* C2O2Cl4 in P21/c: r2SCAN+rVV10 m<sub>h</sub>* at 17° from [10−1] 2.9 m_0, m<sub>h</sub>* at 12° from [101] 14 m_0, hole effective mass along b 17 m_0
* Rh<sub>3</sub>Ni in I4/mmm, (100) slab, 7.4 Å thick film: r2SCAN meta-GGA net magnetization 0.71 μ_B/atom
* BaZrO<sub>3</sub> (barium zirconium oxide) in Pm-3m, in the unit cell of BaNpO<sub>3</sub>: HSE06 hybrid DFT computed energy band gap 4.29 eV; vs observed: unstrained BaZrO3 (Pm-3m): band gap = 4.97 eV (powder, 295 K, diffuse reflectance)
* Y<sub>5</sub>SbBi<sub>4</sub> in I4/m: DFT (PBEsol) volume 30.0 Å³ per atom